Simulation summary

1. C14 FeBe2 (P6_3/mmc), double counting: fixed, kelvin: 1200: PBEsol+DMFT at 1200 K with a fixed double counting, paramagnetic band gap of the paramagnetic state from DMFT 0.0 eV, DMFT mass renormalization 1.9, Sommerfeld coefficient γ per formula unit from DMFT 19.0 mJ/(mol K²), largest persistent on-site moment along one axis in the paramagnetic DMFT solution 1.2 Bohr magnetons, maximum DMFT instantaneous local moment √⟨m_z²⟩ 1.93 Bohr magnetons; vs measured: FeBe2 (P63/mmc): band gap = 0 eV (a metal, no gap), Sommerfeld coefficient = 4.32 mJ/(mol K²)
2. rock salt KBr: PBEsol mean linear expansion coefficient α at 300 K 38.57 ×10⁻⁶ K⁻¹, Grüneisen parameter at 300 K 1.586, Cp at 300 K 51.72 J/(mol K), S_298.15 95.64 J/(mol K); vs measured: linear thermal expansion coefficient = 43 10⁻⁶/K (293 to 333 K), Grüneisen parameter = 1.43 (adiabatic decompression), heat capacity = 52.3 J/(mol K) (298 K), standard entropy = 22.93 cal/(mol K) (NaCl type, 298 K)
3. hexagonal CsTaO2Cl2 (P-62m): PET-OMAD, quasi-harmonic to first order, at constant pressure (on a structure that the potential relaxed and DFT didn't) MLIP-predicted specific heat at constant pressure at 300 K 132.0 J/(mol K)
4. BaAg2S2 (P-3m1), element: Ba: PBEsol, harmonic top-to-bottom frequency ratio of the lowest-lying gap in the PBEsol phonon spectrum (1 when there is no gap) 1.37, zero-point vibrational energy calculated with PBEsol 24.2 meV/atom, harmonic lattice entropy at 298 K from PBEsol phonons 209.5 J/(mol K), normalized first moment of the Ba partial phonon DOS (PBEsol) 95 1/cm, Ba-sublattice mean force constant with the PBEsol functional 84 N/m, PBEsol rms displacement of Ba along one axis at 0 K 0.0388 Å
5. rhombohedral CdHgS2 (R3m): PET-OMAD-S (machine-learned potential) min. optical phonon freq. at Γ (imag. as negative) 29.86 1/cm, mean linear expansion coefficient α at 300 K 4.128 ×10⁻⁶ K⁻¹, Grüneisen parameter at 300 K 0.474, Cp at 300 K 93.52 J/(mol K), S_298.15 160.28 J/(mol K)
6. tetragonal TiAlN2 (I-42d): PET-OMAD-S (machine-learned potential) min. optical phonon freq. at Γ (imag. as negative) 179.3 1/cm, mean linear expansion coefficient α at 300 K 3.264 ×10⁻⁶ K⁻¹, Grüneisen parameter at 300 K 0.733, Cp at 300 K 70.40 J/(mol K), S_298.15 56.48 J/(mol K)
7. cubic AlSb: PBE mean linear expansion coefficient α at 300 K 5.250 ×10⁻⁶ K⁻¹, Grüneisen parameter at 300 K 0.616, Cp at 300 K 45.92 J/(mol K), S_298.15 66.74 J/(mol K); vs measured: linear thermal expansion coefficient = 4.2 10⁻⁶/K (sphalerite, 300 K), Grüneisen parameter = 0.6 (high-temperature value, thermal expansion), heat capacity = 10.92 cal/(mol K) (273.15 K), standard entropy = 64.9 J/(mol K) (cubic, 298 K)
8. fcc Ca (Fm-3m): PBEsol mean linear expansion coefficient α at 300 K 20.12 ×10⁻⁶ K⁻¹, Grüneisen parameter at 300 K 1.055, Cp at 300 K 25.60 J/(mol K), S_298.15 42.20 J/(mol K); vs measured: linear thermal expansion coefficient = 22.3 10⁻⁶/K (α, 293 to 573 K), Grüneisen parameter = 1.2, heat capacity = 26 J/(mol K) (298 K), standard entropy = 42 J/(mol K) (α, cubic)
9. tetragonal LaAgSb2 (P4/nmm): PET-OMAD-S (machine-learned potential) min. optical phonon freq. at Γ (imag. as negative) 47.86 1/cm, mean linear expansion coefficient α at 300 K 15.33 ×10⁻⁶ K⁻¹, Grüneisen parameter at 300 K 1.898, Cp at 300 K 100.44 J/(mol K), S_298.15 186.28 J/(mol K); vs measured: linear thermal expansion coefficient = 15 10⁻⁶/K (single crystal, 300 K, capacitive dilatometry of Bud'ko et al.)
10. tetragonal TaW2 (I4/mmm): PET-OMAD-S (machine-learned potential) min. optical phonon freq. at Γ (imag. as negative) 153.8 1/cm, mean linear expansion coefficient α at 300 K 5.295 ×10⁻⁶ K⁻¹, Grüneisen parameter at 300 K 1.636, Cp at 300 K 72.12 J/(mol K), S_298.15 103.77 J/(mol K)
11. alpha-MoGe2, element: Ge: a learned potential, harmonic, at constant volume, on a structure that the potential relaxed and DFT didn't MLIP harmonic CV(298 K) 68.7 J/(mol K)
12. orthorhombic CoTe2 (Pnnm), double counting: fixed, kelvin: 600: PBEsol+DMFT at 600 K with a fixed double counting, paramagnetic band gap of the paramagnetic state from DMFT 0.0 eV, DMFT mass renormalization 1.7, Sommerfeld coefficient γ per formula unit from DMFT 12.4 mJ/(mol K²), largest persistent on-site moment along one axis in the paramagnetic DMFT solution 0.5 Bohr magnetons, maximum DMFT instantaneous local moment √⟨m_z²⟩ 1.43 Bohr magnetons; vs measured: CoTe2 (Pnnm): band gap = 0 eV (a metal, no gap), Sommerfeld coefficient = 12.45 mJ/(mol K²) (below 7 K, from the heat capacity, on a single crystal)
13. tetragonal TiSb2 (I4/mcm), element: Sb: PBEsol, harmonic top-to-bottom frequency ratio of the lowest-lying gap in the PBEsol phonon spectrum (1 when there is no gap) 1, zero-point vibrational energy calculated with PBEsol 29.4 meV/atom, harmonic lattice entropy at 298 K from PBEsol phonons 104.4 J/(mol K), normalized first moment of the Sb partial phonon DOS (PBEsol) 121 1/cm, Sb-sublattice mean force constant with the PBEsol functional 118 N/m, PBEsol rms displacement of Sb along one axis at 0 K 0.0358 Å
14. tetragonal Li8Y (I4/mmm), element: Y: a learned potential, harmonic, at constant volume, on a structure that the potential relaxed and DFT didn't MLIP harmonic CV(298 K) 205.2 J/(mol K)
15. cubic ZrC: PBEsol mean linear expansion coefficient α at 300 K 5.462 ×10⁻⁶ K⁻¹, Grüneisen parameter at 300 K 1.585, Cp at 300 K 37.88 J/(mol K), S_298.15 32.68 J/(mol K); vs measured: linear thermal expansion coefficient = 6.7 10⁻⁶/K (fcc), heat capacity = 37.8 J/(mol K) (B1), standard entropy = 33.32 J/(mol K) (298 K)
16. tetragonal In4As3Sb (I-42m): PBEsol min. optical phonon freq. at Γ (imag. as negative) 44.26 1/cm, mean linear expansion coefficient α at 300 K 4.793 ×10⁻⁶ K⁻¹, Grüneisen parameter at 300 K 0.559, Cp at 300 K 191.68 J/(mol K), S_298.15 326.08 J/(mol K)
17. cubic Sr3Ca (Pm-3m): PET-OMAD-S (machine-learned potential) mean linear expansion coefficient α at 300 K 23.72 ×10⁻⁶ K⁻¹, Grüneisen parameter at 300 K 1.100, Cp at 300 K 100.76 J/(mol K), S_298.15 202.44 J/(mol K)
18. w-BN: PET-OMAD-S (machine-learned potential) mean linear expansion coefficient α at 300 K 1.825 ×10⁻⁶ K⁻¹, Grüneisen parameter at 300 K 0.834, Cp at 300 K 17.028 J/(mol K), S_298.15 7.310 J/(mol K); vs measured: linear thermal expansion coefficient = 2.7 10⁻⁶/K (wurtzite (w-BN)), heat capacity = 16.45 J/(mol K) (w-BN, wurtzite, 298.15 K, adiabatic calorimetry); BN (phase not stated): standard entropy = 14.8 J/(mol K) (298 K)
19. B1 YN: PET-OMAD-S (machine-learned potential) mean linear expansion coefficient α at 300 K 9.206 ×10⁻⁶ K⁻¹, Grüneisen parameter at 300 K 1.824, Cp at 300 K 42.20 J/(mol K), S_298.15 43.00 J/(mol K); vs measured: heat capacity = 39.3 J/(mol K) (298 K), standard entropy = 37.67 J/(mol K) (298 K)
20. rhombohedral Rb2Ba2SnSe (R-3m), temperature: 600: PET-OMat, anharmonic (SCPH), on a structure that the potential relaxed and DFT didn't MLIP-based SCPH lattice vibrational free energy at 600 K -288.4 meV/atom, vibrational entropy at 600 K from SCPH with a machine-learning potential 427.8 J/(mol K), dynamical stabilization temperature (SCPH, machine-learned potential) 0.0 K, lattice anharmonicity σ at 600 K (SCPH with a machine-learned force field, zero-point effects omitted) 0.43
21. ilmenite-type NaNbO3 (R-3): PBEsol mean linear expansion coefficient α at 300 K 14.45 ×10⁻⁶ K⁻¹, Grüneisen parameter at 300 K 1.270, Cp at 300 K 98.30 J/(mol K), S_298.15 100.60 J/(mol K); vs measured: NaNbO3 (rhombic, Pbcm): standard entropy = 117 J/(mol K) (298 K)
22. RbO3I (R3m): PBEsol S_298.15 158.65 J/(mol K)
23. fluorite-type SrCl2: PBEsol min. optical phonon freq. at Γ (imag. as negative) 141.1 1/cm, mean linear expansion coefficient α at 300 K 23.00 ×10⁻⁶ K⁻¹, Grüneisen parameter at 300 K 1.823, Cp at 300 K 74.73 J/(mol K), S_298.15 114.21 J/(mol K); vs measured: linear thermal expansion coefficient = 29 10⁻⁶/K (approximate, from initial measurements), heat capacity = 18.07 cal/(mol K) (α, 298 K), standard entropy = 114.9 J/(mol K) (298 K)
24. LiAu3 (Pm-3m): PBEsol min. optical phonon freq. at Γ (imag. as negative) 92.97 1/cm, mean linear expansion coefficient α at 300 K 14.67 ×10⁻⁶ K⁻¹, Grüneisen parameter at 300 K 2.300, Cp at 300 K 97.60 J/(mol K), S_298.15 155.04 J/(mol K)
25. tetragonal HfTi3H8 (I4/mmm): PBEsol mean linear expansion coefficient α at 300 K 5.655 ×10⁻⁶ K⁻¹, Grüneisen parameter at 300 K 1.192, Cp at 300 K 113.58 J/(mol K), S_298.15 121.7 J/(mol K)
26. cubic TiAgIrAl (F-43m): PET-OMAD-S (machine-learned potential) min. optical phonon freq. at Γ (imag. as negative) 95.75 1/cm, mean linear expansion coefficient α at 300 K 11.26 ×10⁻⁶ K⁻¹, Grüneisen parameter at 300 K 2.302, Cp at 300 K 94.96 J/(mol K), S_298.15 137.32 J/(mol K)
27. anti-Th3P4-type La4Bi3: a learned potential, quasi-harmonic to first order, at constant pressure, on a structure that the potential relaxed and DFT didn't MLIP-predicted specific heat at constant pressure at 300 K 174.3 J/(mol K)
28. tetragonal LaPt2AuIn4 (P4/mmm), element: La: a learned potential, harmonic, at constant volume, on a structure that the potential relaxed and DFT didn't MLIP harmonic CV(298 K) 194.4 J/(mol K)
29. rhombohedral LiYS2 (R-3m): PET-OMAD-S (machine-learned potential) mean linear expansion coefficient α at 300 K 22.45 ×10⁻⁶ K⁻¹, Grüneisen parameter at 300 K 1.731, Cp at 300 K 95.08 J/(mol K), S_298.15 114.88 J/(mol K)
30. rhombohedral NaYS2 (R-3m), at 1 GPa: PET-OMAD-S (machine-learned potential) min. optical phonon freq. at Γ (imag. as negative) 133.2 1/cm, mean linear expansion coefficient α at 300 K 13.73 ×10⁻⁶ K⁻¹, linear thermal expansion coefficient perpendicular to the c axis at 300 K 13.69 ×10⁻⁶ K⁻¹, linear thermal expansion coefficient parallel to the c axis at 300 K 13.80 ×10⁻⁶ K⁻¹, Grüneisen parameter at 300 K 1.268, Cp at 300 K 94.08 J/(mol K)
31. cubic ScCo3C (Pm-3m): r²SCAN, harmonic ω_upper/ω_lower of the lowest phonon gap (r2SCAN, 1 if none) 1.69, zero-point energy (r2SCAN) 52.0 meV/atom, DFT (r2SCAN) vibrational entropy at T = 298 K 121.0 J/(mol K)
32. hexagonal PtCuAl2 (P-6m2): PBEsol S_298.15 133.92 J/(mol K)